Simulation summary

LDA gives cubic RbAu (Pm-3m, No. 221) (compare: elements) a volume in the local-density approximation of 29.70 Å³/atom and a LDA-calculated formation enthalpy ΔH_f at 0 K of -0.111 eV atom⁻¹. In experiments on it, the volume is 34.64 Å³/atom (diffraction).
LDA gives 1T-MnO2 (compare: structure) a volume in the local-density approximation of 10.02 Å³/atom, a LDA-calculated formation enthalpy ΔH_f at 0 K of -1.803 eV atom⁻¹ and a LDA max. site moment of 2.42 Bohr magnetons. Experiment gives MnO2 (P42/mnm) a volume of 9.24 Å³/atom (diffraction). Experiment gives MnO2 (pyrolusite, P42/mnm) a formation enthalpy of -1.796 eV/atom (298 K).
LDA gives Ta4MnB5 (Cmcm) (compare: mixture) a volume in the local-density approximation of 10.35 Å³/atom, a LDA-calculated formation enthalpy ΔH_f at 0 K of -0.744 eV atom⁻¹ and a LDA max. site moment of 1.69 Bohr magnetons.
LDA gives K2Be5C3N8 (Pmm2) (compare: mixture) a volume in the local-density approximation of 13.14 Å³/atom and a LDA-calculated formation enthalpy ΔH_f at 0 K of -0.892 eV atom⁻¹.
LDA gives rhombohedral K3Au4 (R-3m, No. 166) (compare: mixture) a volume in the local-density approximation of 27.43 Å³/atom and a LDA-calculated formation enthalpy ΔH_f at 0 K of -0.258 eV atom⁻¹.
LDA predicts that tetragonal HgB2S4 (I-4, No. 82) (compare: mixture) has a volume in the local-density approximation of 16.39 Å³/atom and a LDA-calculated formation enthalpy ΔH_f at 0 K of -0.366 eV atom⁻¹.